DFT results

Q: What does mTASK give for CS₂ (P3̄m1)?
A: The calculated energy band gap is 0.00 eV.

Task: estimate the PBEsol result for Ca3GeO (Imma) (remark: doubtful: the gap is so narrow that the bands may be crossed or inverted).
Answer: calculated energy band gap 0.04 eV
As measured, Ca3GeO (Imma) has a band gap of 0.8 eV (powder, diffuse reflectance).

Task: estimate the HSE06 result for Ga₄AlAs₃N₂ (C2) (at 4 GPa).
Answer: calculated energy band gap 1.44 eV

Q: What does r2SCAN give for lanthanum chromium sulfide (LaCrS₃) (Pnma)?
A: The calculated energy band gap is 0.69 eV.

Q: What does HSE06 give for ScAsSe₂S (Pnma)?
A: The calculated energy band gap is 1.36 eV.

Q: What does r2SCAN give for europium nickel germanide (EuNi₉Ge₄) (I4/mcm)?
A: The calculated energy band gap is 0.00 eV.

Q: What does HSE06 give for Sr₂Pd₄As₃P (P4̄m2)?
A: The calculated energy band gap is 0.00 eV.

Q: What does HSE06 give for GdCrSeO6 (P-31c)?
A: The calculated energy band gap is 3.80 eV.

Task: estimate the PBEsol result for intermetallic Y₃Al (Pm3̄m).
Answer: calculated energy band gap 0.00 eV

Q: What does HSE06 give for a (100)-oriented surface of intermetallic Pt₂Al (Pnma) (5.4 Å film)?
A: The calculated energy band gap is 0.00 eV.

Task: estimate the HSE06 result for LiCd₂GaSe₃S (Cc).
Answer: calculated energy band gap 1.46 eV

Task: estimate the HSE06 result for calcium copper silicide (CaCu₃Si₂) (P6/mmm).
Answer: calculated energy band gap 0.00 eV

Q: What does HSE06 give for ordered TiSe₁.₅S₀.₅ (Pm)?
A: The calculated energy band gap is 0.00 eV.

Task: estimate the HSE06 result for strontium scandium uranium sulfide (Sr₂ScUS₆) (P2₁/c).
Answer: calculated energy band gap 2.51 eV

Task: estimate the r2SCAN result for palladium sulfide (Pd₇S₈) (P4̄).
Answer: calculated energy band gap 0.00 eV

Task: estimate the HSE06 result for C49 TiSi₂ (Cmcm).
Answer: calculated energy band gap 0.00 eV
When TiSi2 (Cmcm) is measured, the band gap is 0 eV (C49, metallic, no gap).